Calculated properties

Crystal  Symmetry  System  Theory  Remark  ω_max(Γ) [cm⁻¹]  measured
Ti4InSiC2  P-6m2  -  SevenNet-0 (machine-learned potential)  without LO-TO splitting  541  -
TiNbMo₆  Amm2  -  PET-OMAD-S (machine-learned potential)  without LO-TO splitting  283  -
C₆H₄Br₂  P2₁/c  -  r²SCAN+rVV10  without LO-TO splitting  3191  -
CaMg₅As₄  P3̄m1  -1.5% biaxial strain in the (10-10) plane  DFT (PBEsol)  without LO-TO splitting  286  -
cubic Laves phase ScNi₂  -  -  HSE06 hybrid DFT  without LO-TO splitting  332  -
Ba₂IrO₄  I4/mmm  +0.5% biaxial strain in the (110) plane  HSE06 hybrid DFT  without LO-TO splitting  582  -
CsAu₃Se₂  P3̄m1  -  DFT (PBEsol)  without LO-TO splitting  246  -
La₄TiO₄Se₄  C2/m  -  r2SCAN meta-GGA  has imaginary modes; without LO-TO splitting  609  -
YSi2  C2/m  -  r2SCAN meta-GGA  without LO-TO splitting  430  -
CrO2  Fm-3m  on the lattice of WO2  WC  without LO-TO splitting  487  unstrained CrO2 (P42/mnm): highest zone-centre phonon = 682 cm⁻¹ (polarized Raman spectroscopy)
TiSi₄C₅  Imm2  -  DFT (PBEsol)  without LO-TO splitting  845  -
LaAs₂P₃  P2₁/m  -  r2SCAN meta-GGA  without LO-TO splitting  469  -
LiIn₂SbTe₂  I4̄m2  +0.75% biaxial strain in the (110) plane  PET-OMAD-S (machine-learned potential)  without LO-TO splitting  323  -
BaIn₂  Imma  +0.75% biaxial strain in the (001) plane  r2SCAN meta-GGA  without LO-TO splitting  136  -
C15 NbCr2  Fd-3m  +1% biaxial strain in the (001) plane  r2SCAN meta-GGA  without LO-TO splitting  404  -
hexagonal Fe₃Sn  -  +2.4% biaxial strain in the (0001) plane  HSE12s  doubtful: the cells may be in different spin or electronic states, so their differences needn't come from the stated change; without LO-TO splitting  249  -
RbAgCaH4  I4mm  -  DFT (PBEsol)  without LO-TO splitting  1486  -
Zr₂Ru₃PtSi₂Ge  Amm2  -  PET-OMat-S (machine-learned potential)  without LO-TO splitting  391  -
MnNi₅  P6̄2m  -  PET-OMat-S (machine-learned potential)  without LO-TO splitting  287  -
SnSi4Ge2C  Cm  -4.5% biaxial strain in the (001) plane, other dimensions held  r2SCAN meta-GGA  without LO-TO splitting  804  -
LaGe2NbO8  I-4  -  CAM-B3LYP  without LO-TO splitting  812  -
AuBiS₂  R3̄m  +1.5% biaxial strain in the (0001) plane  HSE06 hybrid DFT  without LO-TO splitting  386  -
H  P6₃/mmc  at 2 GPa  HSE06+D3  without LO-TO splitting  4411  -
AlSiTe₃  C2/m  +1.5% biaxial strain in the (001) plane, other dimensions held  rVV10  without LO-TO splitting  464  -